Compound, Space group, Case, Functional, Remark, Result, expt.
HfSH2, Pmn21, -, PBEsol, without LO-TO splitting, highest-frequency Γ mode without LO–TO splitting 1463 1/cm, -
CrNb2O6, P42/mnm, -, r2SCAN+U, -, nearest-neighbour Cr–O distance 1.96 angstrom; nearest-neighbour Nb–O distance 2.00 angstrom, -
As2O3, C2, -, r2SCAN+rVV10, -, modulus of rigidity (G) 8.4 GPa; Young's modulus E 22.0 GPa; Poisson's ratio (μ) 0.31; density 3.98 g/cm³; inverse volume compressibility 17.0 GPa; universal elastic anisotropy (AU) 4.9, "As2O3 (P21/c): bulk modulus 15.4 GPa (fitted together with its high-pressure forms, by compression); As2O3 (amorphous): shear modulus 4.5 GPa, Young's modulus 11.9 GPa, Poisson's ratio 0.32; As2O3 (arsenolite, Fd-3m): density 3.87 g/cm³ (298 K, X-ray density)"
NiGeO3, R-3, -, r2SCAN, doubtful: two programs disagree under PBEsol, theoretical Eg 2.81 eV, -
Sb(0001) on TaSi2(0001) (C40 structure), -, -, r2SCAN+rVV10, -, interfacial cleavage energy 1.15 J/m²; contact angle 0 degrees; equilibrium interfacial distance d0 2.41 angstrom, -
SrCrSeO6, C2, -, r2SCAN, -, volume 12.7 A^3/atom, -
Li4Tl3Sn, I4/mmm, -, r2SCAN, -, "lightness in the CIE L*a*b* color space 96; CIE 1976 a* coordinate 0.00; CIELAB b* (+ yellow, − blue) 1; C* (CIELAB color) 1", -
C12O12Ru4S4, I-43m, at 1.5 GPa, rVV10, -, volume 14.9 A^3/atom, -
62.5ZrO2-25Bi2O3-12.5TiO2 glass (mol%), -, -, r2SCAN+rVV10, a learned potential made the glass; this method failed its lab check; its conductivities tend to be low, thermal conductivity at 300 K from Allen-Feldman theory 0.751 W/(m·K); thermal diffusivity a (T = 300 K) 0.325 mm²/s, -
indium phosphide (InP), -, pair made of a hydrogen interstitial and oxygen incorporated on the phosphorus sublattice, r2SCAN, -, metastable transition level ε(2+/+) measured from the VBM 0.46 eV, -
CrFeP2, Pmc21, -, r2SCAN, "metallic, and in good metals electrons carry most of the heat", Pugh ratio (K/G) 1.14; longitudinal wave velocity 7.40 km/s; shear sound velocity 4.71 km/s; vm 5.18 km/s; Debye temperature θD 673 K; minimum phonon thermal conductivity 1.8 W/(m·K), -
clinoenstatite (magnesium metasilicate), P21/c, "phosphorus incorporated on the silicon sublattice, 4e (0.05, 0.16, 0.82), under optimal growth conditions for forming this defect", r2SCAN with HSE06 band edges, -, ΔHf (EF = E_VBM + Eg/2) 0.55 eV, -
Cu2O(SO4), C2/m, -, r2SCAN+D4, -, theoretical Eg 1.11 eV, -
(0001)-oriented LaMgNi2Sn2 surface, P-3m1, -, r2SCAN, -, "r2SCAN E_ads(NH3, molecular) -0.85 eV", -
Ag8Te3Se, P1, -, r2SCAN, -, Vzz at the Se nucleus 5.45 ×10²¹ V/m²; asymmetry parameter η of the Se EFG tensor 0.81, -
Mg2NiO3, P-3m1, -, r2SCAN+U, -, magnetic ordering (Curie) temperature 18 K; mean-field ordering temperature 52 K; Weiss temperature θW 52 K; spin wave (SW) bandwidth WSW 21 meV, -